Calculated properties

r2SCAN+rVV10 gives BaPTe$_{3}$ (space group P2$_{1}$/c, No. 14) a P–P nearest-neighbor distance of 2.27 Å, a closest P–Te contact distance of 2.43 Å and a closest Ba–Te contact distance of 3.56 Å.
r2SCAN with HSE06 band edges predicts that Ba on Y's site in cubic Y2O3 (space group Ia-3) (site 8a at 0 0 0) (remark: further charges may be stable) has a (0/-) level relative to the valence band maximum of 1.14 eV and a (0/-) level's depth below the conduction band minimum of 4.51 eV.
HSE06 predicts that Sn substituting for P in BaSiP2O8 (space group C2/m) (1 in 8) has a computed maximum gap around the Fermi energy of 3.991 eV, a computed HOMO-LUMO gap of 1.778 eV, a total spin moment m$_{s}$ of the cell of 1 Bohr magnetons and a largest on-site spin moment of 0.713 Bohr magnetons.
PBEsol gives Ag$_{3}$AlF$_{8}$ (space group C222, No. 21) (uniaxial strain ε = +1% along [100]) a computed energy band gap of 0.0 eV.
LDA gives Ag$_{3}$TaSeTe$_{3}$ (space group R3m, No. 160) (remark: doubtful: it includes the strain energy of another functional's geometry) a formation energy from the elements of -0.1 eV atom⁻¹.
r2SCAN+U shifted to the HSE06 gap predicts that NaLiCoO$_{3}$ (space group C2/c, No. 15) has a refractive index at 589 nm in a direction 44° from the a axis of 2.31, a refractive index n along [010] at λ = 589 nm of 2.56 and a principal refractive index at 589 nm (axis inclined 32° to c) of 2.79.
r2SCAN+rVV10 gives HfSn$_{2}$S$_{4}$ (space group Pnma, No. 62) a bulk modulus B$_{0}$ of 36 GPa.
r2SCAN+rVV10 gives Nb$_{2}$PS$_{10}$ (space group P2$_{1}$2$_{1}$2, No. 18) (at T = 300 K) a lattice thermal conductivity of 1.3 W/(m K), an isotopically pure lattice thermal conductivity of 1.4 W/(m K), a κ$_{L}$ at 100 nm grain size of 1.0 W/(m K), a phononic thermal diffusivity of 0.95 mm²/s, an isochoric heat capacity Cv of 1.41 MJ/(m³ K) and an anharmonic phonon linewidth as a percentage of phonon frequency (weighted by heat capacity) of 1.0.
r2SCAN predicts that Co$_{10}$GaB$_{3}$(111) surface (space group Fm$\bar{3}$m, No. 225) has a surface energy of 2.2 J/m^2.
r2SCAN with HSE06 band edges predicts that Mg on Li's site in CsLiSO4 (space group Pnma) (remark: The perfect crystal gains by a distortion that a defect or a carrier set off in another calculation, so it is probably unstable at 0 K, and these numbers are for the undistorted form) has a full width at half maximum of the emission band at 300 K for hole capture at charge 0 of 0.80 eV.
r2SCAN0 predicts that permingeatite (Cu$_{3}$SbSe$_{4}$) has a formation energy from the elements of -0.3 eV atom⁻¹. Experimentally, it has a formation enthalpy of -178.6 kJ/mol (powder, 298 K, EMF).
r2SCAN+U gives Na3Dy4Cu24AuO32 (space group Im-3) (remark: 4f moments left out) a magnetic moment of 0.0 μ_B/atom.
r2SCAN with HSE06 band edges predicts that Li on Mg's site in MgSnO3 (space group R3c) (remark: further charges may be stable) has a ZPL energy for electron capture by the 0 charge state of 2.72 eV, a Franck–Condon relaxation energy on electron trapping by the 0 charge state of 1.13 eV, a mean phonon energy ħω for electron capture at q = 0 of 54 meV, a HR factor S, lower limit (e⁻ capture, charge state 0) of 20.8, a configuration-coordinate crossing-point barrier for electron capture by the 0 charge state of 0.56 eV and a luminescence peak if a centre of charge 0 captures an electron radiatively of 1.59 eV.
r2SCAN predicts that Zr$_{2}$Zn$_{2}$C (space group R$\bar{3}$m, No. 166) has a stiffness matrix element C$_{11}$ of 220 GPa, a stiffness matrix element C$_{12}$ of 56.9 GPa, a stiffness matrix element C$_{13}$ of 81.9 GPa, a stiffness matrix element C$_{33}$ of 93.8 GPa, a stiffness matrix element C$_{44}$ of 71.3 GPa and a stiffness matrix element C$_{14}$ of 19.1 GPa.
SG4 predicts that NiB4 (space group R-3m) (-2% biaxial strain in the (0001) plane) has a volume of 7 Å³/atom.
r2SCAN gives KNaHfS3 (space group C2/m) a Bader volume averaged over K sites of 19.7 Å^3, a Bader volume averaged over Na sites of 9.6 Å^3, a Bader volume averaged over Hf sites of 12.5 Å^3 and a Bader volume averaged over S sites of 31.9 Å^3.